Computed values

wurtzite AlN in P63mc
functional: DFT (r2SCAN)
V/N: 10.4 A^3/atom
experiment: volume = 10.43 Å³/atom (diffraction)

KAg₂SbSe₄ in I4̄2m, (100) in-plane biaxial strain of +0.5%
functional: MACE-MPA-0 (machine-learned potential)
V/N: 30.2 A^3/atom

PdCoO₂ delafossite
functional: DFT-PBEsol
V/N: 10.1 A^3/atom

ZrTiCSe in R3m
functional: PET-OMat-S (machine-learned potential)
V/N: 15.0 A^3/atom

Na₃In₃SeS₅ in P31m, P = 1.5 GPa
functional: DFT (r2SCAN)
V/N: 21.1 A^3/atom

Y₃MgAl₂ in P4/mmm
functional: DFT (r2SCAN)
V/N: 24.7 A^3/atom

Y6RhTe5 in C2/m
functional: r2SCAN+rVV10
V/N: 28.9 A^3/atom

Sr₈AgIn₂ in C2/m
functional: DFT (r2SCAN)
V/N: 40.8 A^3/atom

NbFe₃ in Pm3̄m
functional: DFT-PBEsol
V/N: 11.9 A^3/atom

HgSiPH in P3m1
functional: r2SCAN+rVV10
V/N: 20.7 A^3/atom

Cu₆Zn₅In in Cmmm
functional: DFT (r2SCAN)
V/N: 13.1 A^3/atom

CaZnIn₅ in P4/mmm
functional: DFT-PBEsol
V/N: 24.3 A^3/atom

Rb₃ThPu₂S₆ in C2/m
functional: r2SCAN+rVV10
V/N: 28.8 A^3/atom

AgAlSSe in Pm
functional: vdW-DF-cx
V/N: 22.3 A^3/atom

La3Ni2C6 in I4/mmm
functional: PET-MAD-S 1.6 (machine-learned potential)
V/N: 14.6 A^3/atom

RbTaWO₆ in Ima2
functional: DFT (r2SCAN)
V/N: 15.6 A^3/atom